Simulation summary

Calculations on C18H24O2 (P-1) with r²SCAN+rVV10 yield a band-gap shift per unit pressure of -86.8 meV/GPa, a calculated band gap volume deformation potential of 1.02 eV, a calculated volume deformation potential of the minimum direct band gap of 0.85 eV and an inverse volume compressibility of 11.7 GPa. With r²SCAN, we obtain for Sc3Ru (Pnma) an average Bader volume of Sc of 15.5 Å³ and an average Bader volume of Ru of 38.4 Å³. Calculations on marcasite FeS2 (Pnnm) (-0.75% biaxial strain in the (001) plane) with r²SCAN yield a lowest zone-centre optic mode frequency (negative when imaginary) of 213.7 1/cm, an average lattice thermal conductivity at 300 K of 61.33 W m-1 K-1 and an isotropic average of the lattice thermal conductivity tensor at 300 K in the absence of isotopic disorder of 66.81 W m-1 K-1. Measurements on unstrained FeS2 (Pa-3) find a thermal conductivity of 47.8 W/(m K) (single crystal, 295 K). Calculations on SrLiSb (P4/nmm, tetragonal) with GGA-PBEsol yield a lowest zone-centre optic mode frequency (negative when imaginary) of 73.27 1/cm.